Task: estimate the DFT (PBE) result for VCoB8 (No. 10).
Answer: volume 7 Å³/atom

Q: What does HSE06 hybrid DFT give for KHf2O3F3 (P-6)?
A: The calculated band gap is 5.2 eV.

Task: estimate the r2SCAN meta-GGA result for Co2VO5 (No. 2).
Answer: volume 9 Å³/atom

Q: What does r2SCAN meta-GGA give for BeW2O7 (No. 34)?
A: The magnetic moment is 0.0 μB/atom.

Q: What does r2SCAN+rVV10 give for Rb3Cu2Cl7 (Ccce)?
A: The density is 3.39 g/cm³, the energy above competing phases is -3 meV/atom and the cohesive energy is 3.26 eV/atom.

Task: estimate the GLLB-SC result for rock-salt calcium sulfide (+1.2% uniaxial strain along [001]) (remark: doubtful).
Answer: electron effective mass 0.44 m_e

Experiment gives MgTe (F-43m) a band gap of 3.5 eV (quoted in the Experimental column of Table 1).
Q: What does GW (G₀W₀@PBE) give for B1 magnesium telluride?
A: The calculated smallest direct gap is 3.183 eV.

Q: What does PET-OMat-S+D3(BJ) (machine-learned potential) give for a freestanding sheet of bismuth telluroiodide (BiTeI) (No. 186) (2 layers)?
A: The cleavage energy is 0.3 J/m2.

Q: What does r2SCAN+U fit to orders, Monte Carlo give for KV4O8 (C2/m) (transition: Curie)?
A: The Curie temperature by the fit to orders is 117 K.

Task: estimate the DFT (PBEsol) result for half-Heusler LiMgAs (at 20 GPa).
Answer: electron effective mass 0.27 m_e

Q: What does DFT (PBE) give for Ce2Co3Si (No. 166)?
A: The volume is 15 Å³/atom.

Task: estimate the HSE06 hybrid DFT result for KInTe2 (No. 140).
Answer: calculated widest gap near the Fermi level 1.775 eV and calculated gap between filled and empty levels 1.775 eV

Task: estimate the r2SCAN meta-GGA result for SrCaTiO4 (No. 107).
Answer: calculated least direct gap 2.62 eV

Task: estimate the HSE06+D3 result for palladium selenite (PdSeO3) (No. 11).
Answer: calculated least direct gap 3.43 eV, density 5.22 g/cm³ and energy above competing phases 6 meV/atom

Experiment gives CdTe (F-43m) at ambient pressure a thermal conductivity of 0.06 W/(cm K) (298 K, approximate value).
Q: What does PET-MAD-S 1.6 (machine-learned potential) give for zinc-blende CdTe (F-43m) (at 2 GPa)?
A: The mean lattice thermal conductivity at 300 K is 4.487 W/(m K) and the mean lattice thermal conductivity at 300 K with a single isotope of each element is 4.576 W/(m K).

Q: What does r2SCAN+rVV10 give for sodium tetrachloropalladate (Na2PdCl4) (No. 123)?
A: The formation energy is -1.5 eV/atom.